Simulation summary

PBEsol ΔSCF, scaled to measurement gives GSO (Gd$_2$O$_5$Si) an est. first 4f-to-5d transition energy of Ce(III) in absorption of 3.38 eV.